r2SCAN predicts that FeCu₃ (P4/mmm, #123) has a volume per atom of 11.6 Å^3/atom.
r2SCAN predicts that V3SiN (Cmcm) has a volume per atom of 11.2 Å^3/atom.
r²SCAN+rVV10 gives Cs₈CrO₅(N₃)₃F (P1, #1) a volume per atom of 22.9 Å^3/atom.
SG4 gives CaAuZn₂Sn (I4mm, #107) a volume per atom of 21.0 Å^3/atom.
r²SCANh predicts that PtCd₁₅Ge₈Si₈P₃₂ (P4̄, #81) has a volume per atom of 21.5 Å^3/atom.
r²SCAN+rVV10 predicts that Ba6Bi4O (P4/mnc) has a volume per atom of 38.9 Å^3/atom.
r2SCAN predicts that Ta₄Nb₃Mo₂ (P1̄, #2) has a volume per atom of 17.4 Å^3/atom.
r²SCAN0 predicts that Na₂Zn₃(SeO₃)₄ (C2/c, #15) has a volume per atom of 14.0 Å^3/atom. Experiment gives it a volume of 14.16 Å³/atom (293 K, diffraction).
PET-OMAD-S (machine-learned potential) predicts that rocksalt TaC has a volume per atom of 10.9 Å^3/atom. Experiment gives it a volume of 11.04 Å³/atom (diffraction).
r2SCAN gives LaPtNbO₆ (P2₁/c, #14) a volume per atom of 12.8 Å^3/atom.
r2SCAN gives MgAuIn (P6̄2m, #189) a volume per atom of 20.2 Å^3/atom.
PBEsol gives BaPbSO₆ (P312, #149) a volume per atom of 14.5 Å^3/atom.
OFR2 predicts that InGaAl₂N₃Sb (Pm, #6) has a volume per atom of 16.8 Å^3/atom.
PBEsol gives Rh₂CoGe (I4/mmm, #139) a volume per atom of 12.8 Å^3/atom.
r2SCAN gives Ba₂RuNbO₆ (P4/mmm, #123) (P4/mmm ordering, 67% unlike pairs) a volume per atom of 13.4 Å^3/atom.
SevenNet-l3i5 (machine-learned potential) gives In₂TaAlB₈ (P6/mmm, #191) a volume per atom of 12.0 Å^3/atom.